| crystal | symmetry | case | theory | result | lab value |
|---|---|---|---|---|---|
| TiNbN | P3m1 | - | PBEsol | lowest q = 0 optical phonon frequency ν_opt (minus sign if imaginary) 175.7 1/cm; phonon-limited basal-plane resistivity at 300 K 42.51 μΩ cm; phonon resistivity ρ_ph parallel to c at T = 300 K 28.37 μΩ cm; λ_ep 0.220; conduction-electron mean free path at 300 K 9.424 nm | - |
| ferroselite (FeSe2) | - | -1.2% (100) biaxial strain | PBEsol | lowest q = 0 optical phonon frequency ν_opt (minus sign if imaginary) 149.1 1/cm; average κ_L at 300 K 33.31 W m⁻¹ K⁻¹; average lattice thermal conductivity of the isotopically pure crystal at 300 K 39.69 W m⁻¹ K⁻¹ | unstrained FeSe2 (Pnnm): thermal conductivity 7.96 W/(m K) (polycrystal, 99.7% dense, 300 K, less the electrons' part, laser flash) |
| HfSnTiN3 | I4mm | - | PET-OMat-S (machine-learned potential) | lowest q = 0 optical phonon frequency ν_opt (minus sign if imaginary) 92.60 1/cm | - |
| GaAlAsSb | P3m1 | - | MACE-MPA-0 (machine-learned potential) | lowest q = 0 optical phonon frequency ν_opt (minus sign if imaginary) 25.07 1/cm | - |
| Al2PAs | I-42d | - | GFN1-xTB (tight binding) | lowest q = 0 optical phonon frequency ν_opt (minus sign if imaginary) 82.31 1/cm | - |
| WNb2CN2 | P-6m2 | - | PBEsol | lowest q = 0 optical phonon frequency ν_opt (minus sign if imaginary) 136.2 1/cm; phonon-limited basal-plane resistivity at 300 K 25.77 μΩ cm; phonon resistivity ρ_ph parallel to c at T = 300 K 174.0 μΩ cm; λ_ep 0.239; conduction-electron mean free path at 300 K 7.974 nm | - |
| HfTaCN | P4/mmm | at the lattice parameters of TiTaCN | PBEsol | lowest q = 0 optical phonon frequency ν_opt (minus sign if imaginary) 171.1 1/cm | - |
| TiCoIr2 | P4mm | - | PET-OMat-S (machine-learned potential) | lowest q = 0 optical phonon frequency ν_opt (minus sign if imaginary) 94.71 1/cm | - |
| Al2AsSb | P-4m2 | -1% (001) biaxial strain | PBE | lowest q = 0 optical phonon frequency ν_opt (minus sign if imaginary) 79.94 1/cm | - |
| 1T-SnS2 | - | at 1.5 GPa | PBE+D3(BJ) | lowest q = 0 optical phonon frequency ν_opt (minus sign if imaginary) 207.1 1/cm | - |
| BeHg2Zn2O5 | C2/m | - | MACE-MPA-0 (machine-learned potential) | lowest q = 0 optical phonon frequency ν_opt (minus sign if imaginary) -548.8 1/cm | - |
| Li2SnMoO6 | R-3 | - | SevenNet-0 (machine-learned potential) | lowest q = 0 optical phonon frequency ν_opt (minus sign if imaginary) 68.20 1/cm | - |
| BaHgO2 | R-3m | - | SevenNet-l3i5 (machine-learned potential) | lowest q = 0 optical phonon frequency ν_opt (minus sign if imaginary) 71.70 1/cm | - |
| zinc-blende AlAs | - | under uniaxial strain of -1.6% in the [001] direction | PBEsol | lowest q = 0 optical phonon frequency ν_opt (minus sign if imaginary) 353.6 1/cm; average κ_L at 300 K 73.54 W m⁻¹ K⁻¹; basal-plane (⊥ c) lattice thermal conductivity at T = 300 K 74.38 W m⁻¹ K⁻¹; c-axis phonon thermal conductivity κ_ph at T = 300 K 71.85 W m⁻¹ K⁻¹; average lattice thermal conductivity of the isotopically pure crystal at 300 K 73.54 W m⁻¹ K⁻¹ | unstrained AlAs (F-43m): thermal conductivity 0.8 W/(cm K) (300 K); unstrained AlAs (zincblende, F-43m): thermal conductivity 91 W/(m K) (298 K), thermal conductivity 0.91 W/(cm K) (300 K) |
| Ga2TeSe | P-6m2 | - | PBE+D3(BJ) | lowest q = 0 optical phonon frequency ν_opt (minus sign if imaginary) 18.83 1/cm | - |
| fluorite-type CoSi2 | - | under uniaxial strain of +0.75% in the [001] direction | GFN1-xTB (tight binding) | lowest q = 0 optical phonon frequency ν_opt (minus sign if imaginary) 297.2 1/cm | - |